First-principles data

compound & symmetry & system & method & remark & result & observed \\
\hline
wurtzite gallium phosphide & - & under +3% shear between [1-100] and [0001] & LDA & - & theoretical band gap 1.23 eV & GaP (P63mc): band gap = 2.19 eV (nanostructure, film, 10 K, photoluminescence excitation) \\
monoclinic yttrium oxide & C2/m, no. 12 & substitutional magnesium on the yttrium site, Wyckoff position 4i (0.47, 0, 0.19) & DD-RSH-CAM & further charges may be stable & transition level above valence band (+1/-1) 1.64 eV; transition level below conduction band (+1/-1) 5.28 eV & - \\
NaZr2(PO4)3 & R-3c & - & r2SCAN & without LO-TO splitting & highest zone-center phonon frequency 1210 cm⁻¹ & - \\
CmPS3 & Pnma, no. 62 & - & r2SCAN+rVV10 & - & volume 24.2 Å³ per atom & - \\
Ca4Cu & P-421c, no. 114 & substitutional zinc on the copper site, x_Zn = 25% & HSE06 & - & density of states within about 0.4 eV of the Fermi level 0.745 states/eV per atom & - \\
Chevrel phase TmMo6Se8 & - & (10-11) surface plane, half a plane of Tm termination above Se & r2SCAN & - & work function 4.79 eV & - \\
Ce2Ru2Sn & Cmmm, no. 65 & - & r2SCAN & - & states at the Fermi level per eV per atom of its element (Ce 5d) 0.47; states at the Fermi level per eV per atom of its element (Ce 4f) 0.65; states at the Fermi level per eV per atom of its element (Ru 4d) 0.26; states at the Fermi level per eV per atom of its element (Sn 5s) 0.008; states at the Fermi level per eV per atom of its element (Sn 5p) 0.37 & - \\
Hf2ZrSnSe8 & P3m1, no. 156 & under +1.2% shear between [11-20] and [0001] & HSE06+D3(BJ) & - & theoretical smallest direct gap 1.715 eV & - \\
Mg2Ga2S5 & - & atomically thin sheet, untwisted bilayer, S over a subsurface S site of the other layer & r2SCAN+D3(BJ) & - & ionization potential 5.74 eV & - \\
mercurous tungstate & C2/c, no. 15 & - & r2SCAN+rVV10 & - & vibrational free energy (50 K) 56 meV/atom; vibrational free energy (100 K) 51 meV/atom; vibrational free energy (200 K) 34 meV/atom; vibrational free energy (298 K) 8 meV/atom; vibrational free energy (600 K) -109 meV/atom; vibrational free energy (1000 K) -320 meV/atom & - \\
Ba3YAl8 & R3m, no. 160 & - & r2SCAN & - & plasma frequency 3.93 eV; rms Fermi velocity 5.90 ×10⁵ m/s; resistivity times mean free path 19.5 ×10⁻¹⁶ Ω m²; lowest plasma frequency 3.53 eV; highest plasma frequency 4.12 eV; resistivity times mean free path along best axis 17.9 ×10⁻¹⁶ Ω m² & - \\
Pr3Ni6Si2 & Im-3m, no. 229 & - & r2SCAN & - & wavelength (dip in reflectance) 490 nm; reflectance (dip in reflectance) 46 % & - \\
Li2PbGeSe2S2 & C2, no. 5 & - & r2SCAN & - & field gradient Vzz (Li) 0.168 ×10²¹ V/m²; field gradient's asymmetry (Li) 0.05; quadrupole coupling size (Li) 0.163 MHz; highest NQR line (Li) 0.081 MHz; field gradient Vzz (Pb) -4.24 ×10²¹ V/m²; field gradient's asymmetry (Pb) 0.52 & - \\
Rb2BaCdAs2 & Pmc21, no. 26 & - & r2SCAN+rVV10 shifted to the HSE06 gap & - & refractive index at long wavelengths 2.96; electronic permittivity 8.77; refractive index at 589 nm 3.49; birefringence at long wavelengths 0.151; birefringence at 589 nm 0.347; onset of direct absorption at 1 per μm 0.90 eV & - \\
Ga6P3As2Sb & Cm, no. 8 & neutral gallium-site vacancy (site 5 of 6), relative to the pure elements, supercell of 36 atoms & HSE06 & doubtful: it includes the strain energy of another functional's geometry & formation energy 3.94 eV & - \\
ordered MgSe0.8S0.2 & Immm, no. 71 & substitutional nitrogen on the sulfur site, growth conditions most conducive to defect formation & r2SCAN with HSE06 band edges & further charges may be stable & formation energy with Fermi level in mid gap 1.13 eV & - \\
amorphous 80.2ZrO2-7Al2O3-12.8SiO2 (mol%) & - & - & r2SCAN with HSE06's shift & a learned potential made the glass & theoretical Tauc gap 5.190 eV; refractive index at 633 nm 2.079 & - \\
Ni6Cu5As & Immm & - & r2SCAN & - & resistivity times mean free path along worst axis 16.1 ×10⁻¹⁶ Ω m² & - \\
In2PAs & R3m & +3% biaxial strain in the (0001) plane & GFN1-xTB (tight binding) & - & energy relative to the unstrained cell 14.75 meV/atom; mean in-plane stress, positive in tension 2.843 GPa & - \\
SrRuIrAs2 & I-4m2, no. 119 & (001) surface plane, half a plane of Sr termination above As & r2SCAN & - & tensile surface stress averaged over directions 0.5 N/m & - \\
TiCu4ZnAl2 & P4/mmm, no. 123 & - & PBEsol & - & resistivity at 300 K 16.6 μΩ cm & - \\
rock-salt potassium bromide & - & geometry: r2SCAN-rVV10 & r2SCANh & - & theoretical least direct gap 5.78 eV & band gap = 7.4 eV \\
K3NaFeCl6 & C2/c, no. 15 & - & r2SCAN+U+rVV10 shifted to the HSE06 gap & - & refractive index at 589 nm (at 19° from b) 1.67; refractive index at 589 nm (at 21° from c) 1.67; refractive index at 589 nm (nearly perpendicular to the bc plane) 1.68 & - \\
Sr2RhTaO6 & I4/m, no. 87 & - & r2SCAN & - & hole mass (in the ab plane) 3.0 m_e; hole mass (along c) 1.5 m_e & - \\
manganese(II) phosphate & P21/c, no. 14 & - & r2SCAN+U & - & elastic constant (C11) 143 GPa; elastic constant (C12) 57.4 GPa; elastic constant (C13) 89.7 GPa; elastic constant (C22) 165 GPa; elastic constant (C23) 47.9 GPa; elastic constant (C33) 121 GPa & - \\
NiGeAsO6 & P-31c, no. 163 & - & r2SCAN+U & - & field gradient Vzz (O) -7.95 ×10²¹ V/m²; field gradient's asymmetry (O) 0.81; quadrupole coupling size (O) 4.92 MHz; highest NQR line (O) 1.34 MHz & - \\
CsCl-type ScCu & - & - & PET-MAD (a learned potential that was trained on r2SCAN), at its own relaxed structure and not DFT's & - & formation energy -0.29 eV per atom & - \\
BaGeS3 & P21/c, no. 14 & - & r2SCAN & - & lattice thermal conductivity in its best direction at 300 K by the Boltzmann equation in r2SCAN 1.14 W/(m K) & - \\
polonium & R-3m, no. 166 & (10-10) surface plane, 6.9 Å thick film & PBEsol & - & surface energy 0.34 J/m² & - \\
Ni2Pd4Cu3 & C2/m, no. 12 & - & r2SCAN & - & states at the Fermi level per eV per atom of its element (Ni 3d) 1.09; states at the Fermi level per eV per atom of its element (Pd 4d) 0.43; states at the Fermi level per eV per atom of its element (Cu 3d) 0.18 & - \\
CaBiSbB2O7 & R3, no. 146 & - & r2SCAN & - & hole mass (harmonic mean over directions) 2.489 m_e & - \\
Na3TlF6 & R-3, no. 148 & - & r2SCAN & - & mean electron effective mass 0.85 electron masses & - \\